compound; space group; functional; result; lab value
orthorhombic Li9BiSb2; Immm; PBEsol; "mean linear thermal expansion coefficient at 300 K 33.09 10⁻⁶/K; mean Grüneisen parameter at 300 K 1.553; heat capacity at constant pressure at 300 K 276.5 J/(mol K); entropy at 298.15 K 338.2 J/(mol K)"; -
tetragonal diindium pentatelluride (In2Te5); I4/m; PET-OMAD-S (machine-learned potential); "mean linear thermal expansion coefficient at 300 K 14.87 10⁻⁶/K; thermal expansion coefficient across the c axis at 300 K 9.510 10⁻⁶/K; thermal expansion coefficient along the c axis at 300 K 25.58 10⁻⁶/K; mean Grüneisen parameter at 300 K 0.837; heat capacity at constant pressure at 300 K 172.55 J/(mol K); entropy at 298.15 K 331.45 J/(mol K)"; -
NaCl-type indium monotelluride (InTe); -; r2SCAN; "mean linear thermal expansion coefficient at 300 K 23.55 10⁻⁶/K; mean Grüneisen parameter at 300 K 2.379; heat capacity at constant pressure at 300 K 52.32 J/(mol K); entropy at 298.15 K 100.68 J/(mol K)"; InTe (I4/mcm): heat capacity 50.68 J/(mol K) (298.15 K, adiabatic calorimetry), standard entropy 105.7 J/(mol K) (298 K)
rock-salt barium telluride (BaTe); -; r2SCAN; "mean linear thermal expansion coefficient at 300 K 14.32 10⁻⁶/K; mean Grüneisen parameter at 300 K 1.426; heat capacity at constant pressure at 300 K 50.14 J/(mol K); entropy at 298.15 K 100.26 J/(mol K)"; standard entropy 99.6 J/(mol K) (298 K)
cubic NiIn2; Fm-3m; r2SCAN; "mean linear thermal expansion coefficient at 300 K 14.16 10⁻⁶/K; mean Grüneisen parameter at 300 K 1.894; heat capacity at constant pressure at 300 K 74.88 J/(mol K); entropy at 298.15 K 117.66 J/(mol K)"; -
rock-salt strontium oxide (SrO); Fm-3m; r2SCAN; "mean linear thermal expansion coefficient at 300 K 12.13 10⁻⁶/K; mean Grüneisen parameter at 300 K 1.588; heat capacity at constant pressure at 300 K 45.48 J/(mol K); entropy at 298.15 K 54.00 J/(mol K)"; linear thermal expansion coefficient 13.7 10⁻⁶/K, Grüneisen parameter 1.68 (rock-salt, thermodynamic, from thermal expansion, compressibility and specific heat), heat capacity 45 J/(mol K) (298 K), standard entropy 54.4 J/(mol K) (298 K)
tetragonal silicon disulfide (SiS2); I-42d; r2SCAN; "mean linear thermal expansion coefficient at 300 K 9.001 10⁻⁶/K; mean Grüneisen parameter at 300 K 0.513; heat capacity at constant pressure at 300 K 61.05 J/(mol K); entropy at 298.15 K 68.37 J/(mol K)"; SiS2 (Ibam): heat capacity 18.52 cal/(mol K) (298 K), standard entropy 80.3 J/(mol K) (298 K)
cubic gallium nitride (GaN); -; r2SCAN; "mean linear thermal expansion coefficient at 300 K 3.617 10⁻⁶/K; mean Grüneisen parameter at 300 K 0.835; heat capacity at constant pressure at 300 K 35.10 J/(mol K); entropy at 298.15 K 31.90 J/(mol K)"; "GaN (P63mc): heat capacity 36 J/(mol K), standard entropy 36.5 J/(mol K) (powder, 298 K, heat-capacity calorimetry); GaN (wurtzite, P63mc): linear thermal expansion coefficient 4.1 10⁻⁶/K (300 K, x-ray diffraction)"
antifluorite sodium selenide (Na2Se); -; PBEsol; "mean linear thermal expansion coefficient at 300 K 26.20 10⁻⁶/K; mean Grüneisen parameter at 300 K 1.312; heat capacity at constant pressure at 300 K 74.04 J/(mol K); entropy at 298.15 K 110.97 J/(mol K)"; -
cubic strontium fluoride (SrF2); Fm-3m; PBEsol; "mean linear thermal expansion coefficient at 300 K 17.67 10⁻⁶/K; mean Grüneisen parameter at 300 K 1.664; heat capacity at constant pressure at 300 K 69.75 J/(mol K); entropy at 298.15 K 81.87 J/(mol K)"; linear thermal expansion coefficient 18.1 10⁻⁶/K (fluorite, single crystal), Grüneisen parameter 1.62 (298 K, from thermal expansion, thermal and elastic data), heat capacity 70 J/(mol K) (298 K), standard entropy 82.13 J/(mol K) (298 K)
tetragonal ruthenium aluminide (RuAl); P4/mmm; PBEsol; "mean linear thermal expansion coefficient at 300 K 7.848 10⁻⁶/K; mean Grüneisen parameter at 300 K 1.822; heat capacity at constant pressure at 300 K 45.88 J/(mol K); entropy at 298.15 K 51.00 J/(mol K)"; -
trigonal ZrSc2Al9; P-3m1; PBEsol; "mean linear thermal expansion coefficient at 300 K 11.86 10⁻⁶/K; mean Grüneisen parameter at 300 K 1.581; heat capacity at constant pressure at 300 K 273.5 J/(mol K); entropy at 298.15 K 283.4 J/(mol K)"; -